Computed values

LaCoNS (P63mc) by r2SCAN+rVV10 => density 5.61 g/cm³, energy above competing phases 138 meV/atom, cohesive energy 5.52 eV/atom
RbAu4In2 (I4/mcm), neutral In-on-Au antisite, 28-atom cell by r2SCAN+D4 => density of states within about 0.4 eV of the Fermi level 0.343 states/eV per atom
defect chalcopyrite CdGa2S4, at 3 GPa by LDA => mean electron effective mass 0.21 electron masses [lab value: CdGa2S4 (I-4) at ambient pressure: electron mass = 0.19 m_e (single crystal, in the basal plane, 10 K, analysis of measured exciton spectra)]
Li2TaF7 (R3m) by r²SCAN => density 3.38 g/cm³, cohesive energy 5.08 eV/atom
TaTiAl6 (Cmmm, orthorhombic) by EAM (force field) => volume 17 Å³ per atom
RbO3I (R3m, rhombohedral) by PBEsol => lowest optical phonon at the zone centre (negative if imaginary) 81.13 cm⁻¹
CaPd2As2 (I4/mmm, tetragonal) by PBEsol => elastic constant C33 157.6 GPa, elastic constant C44 34.57 GPa, Poisson's ratio (Hill average) 0.362, longitudinal speed of sound in a polycrystal 4.434 km/s, transverse speed of sound in a polycrystal 2.063 km/s, elastic Debye temperature 261.1 K [lab value: Debye temperature = 276 K (ThCr2Si2-type, collapsed tetragonal, single crystal, calorimetric, low-temperature heat capacity)]
zinc-blende ZnSe (F-43m), +2% biaxial strain in the (111) plane, other dimensions held by GW (G0W0 from PBE) => calculated band gap 2.1 eV [lab value: unstrained ZnSe (F-43m): band gap = 2.82 eV]
TiIrCoAl (P4mm, tetragonal) by PET-OMat-S (machine-learned potential) => lowest optical phonon at the zone centre (negative if imaginary) 139.5 cm⁻¹
AuHgPb (F-43m) by r²SCAN => volume 26 Å³ per atom
BaI2 (Fm-3m, cubic) by r²SCAN => electronic permittivity by r2SCAN 3.60
AlBN2 (R3m, rhombohedral), -1% biaxial strain in the (11-20) plane by PBEsol => bulk modulus 266 GPa
CsRbO6Br2 (R3m) by MACE-MPA-0 (machine-learned potential) (remark: doubtful: it relaxed to a cell whose proportions differ from the given one's by over 8%) => shear modulus (Hill average) 7.92 GPa, Young's modulus (Hill average) 20.09 GPa, elastic constant C11 31.64 GPa, elastic constant C12 12.09 GPa, elastic constant C13 10.42 GPa, elastic constant C33 13.87 GPa
HfAsTe (Immm) by r²SCAN => density 8.99 g/cm³, energy above competing phases 19 meV/atom, cohesive energy 4.73 eV/atom, states at Fermi level 0.12 per eV per atom
ZrMnGe (P-62m) by r²SCAN => net magnetic moment 1.0 μB per atom
La4Ge3 (I-43d, cubic) by a learned potential, at 300 K with vibrations, on a structure that the potential relaxed and DFT didn't => volume at 300 K with vibrations by a learned potential 29.25 Å³ per atom
tetragonal LiYF4 by the Bethe-Salpeter equation (on r2SCAN's bands) => binding energy of the lowest singlet exciton by the Bethe-Salpeter equation 2.575 eV, height of the first bright exciton above the lowest singlet 26 meV, total oscillator strength of the first bright exciton 0.37 per nm³, best-polarised oscillator strength of the first bright exciton 0.6 per nm³, height of the lowest singlet exciton above the lowest triplet 145.9 meV
TaV6Ir (Pm-3, cubic) by r²SCAN => shear modulus 77 GPa, Young's modulus 207 GPa
Ba4Hf3O10 (I4/mmm, tetragonal) by PBE => net magnetic moment 0.0 μB per atom
LiZnVO4 (Cmcm, orthorhombic) by r2SCAN, of the electrons alone, at long wavelengths => refractive index 2.008, birefringence 0.078
RbAuF4 (I4/mcm, tetragonal) by r2SCAN+rVV10 => net magnetic moment 0.0 μB per atom
RbMnCl4 (Pm, monoclinic) by PBE => density 2.70 g/cm³, energy above competing phases 34 meV/atom, cohesive energy 3.09 eV/atom
Ba2ThMn2Sb4 (C2/m, monoclinic) by HSE06 => calculated band gap 0.4 eV
B2NP (P-4m2) by PBE0@PBE => calculated band gap 2.7 eV
Li2TlLuO4 (P21/m, monoclinic) by r²SCAN (remark: without LO-TO splitting) => highest zone-center phonon frequency 652 cm⁻¹
Nb4Ru2CN (P-3m1, trigonal) by r²SCAN (remark: without LO-TO splitting) => highest zone-center phonon frequency 629 cm⁻¹
Zr10Fe10Si10H9 (P-4, tetragonal), double counting: fixed, kelvin: 600 by PBEsol+DMFT at 600 K with a fixed double counting, paramagnetic => paramagnet's gap by DMFT 0.0 eV, mass enhancement by DMFT 2.9, electronic heat capacity coefficient γ by DMFT, per formula unit 424.6 mJ/(mol K²), paramagnet's largest lasting local moment along one axis by DMFT 1.4 μB, largest instantaneous local moment along one axis by DMFT 2.14 μB
LuRu (Pm-3m, cubic) by vdW-DF => density of states within about 0.4 eV of the Fermi level 0.932 states/eV per atom
Li2SrCu2N2 (I41/amd, tetragonal) by the RPA on formation and cohesion (on PBEsol's orbitals) => cohesive energy by the RPA 3.31 eV per atom, formation energy by the RPA -0.38 eV per atom
rock salt TiC (Fm-3m, cubic), +0.8% biaxial strain in the (110) plane by MEAM (force field) (remark: without LO-TO splitting) => highest zone-center phonon frequency 703 cm⁻¹
TlAg3O3 (C2/m, monoclinic) by r²SCAN => volume 16 Å³ per atom
spinel Hf3N4, neutral H interstitial defect (H_i), 28-atom cell by PBEsol => calculated widest gap near the Fermi level 0.761 eV, calculated gap between filled and empty levels 0.000 eV [lab value: undoped Hf3N4 (cubic Th3P4 type, I-43d): band gap = 1.8 eV (nearly direct; spectroscopy combined with theory, soft X-ray spectroscopy)]